compound	symmetry	case	functional	result	experimental value
orthorhombic PbCl$_2$	-	at 4 GPa	mTASK	theoretical minimum vertical band gap 5.697 eV	PbCl2 (Pnma): band gap 4.86 eV (probably a direct gap, at an unstated temperature, from optical spectra, on microcrystals embedded in NaCl)
SiGe	P2$_1$	-3% strain applied along the [100] axis	r²SCAN	static ε$_r$ 22	-
TiMgLa$_2$O$_6$	R-3	-	r²SCAN	2p orbital population per O atom (occupied states) 4.9; band center ε_2p − E$_{VBM}$ of occupied O states -1.90 eV	-
Ag$_2$SrGe$_2$	I4/mmm	(001) facet, terminated by Ge over Sr	r²SCAN	electron work function 4.6 eV	-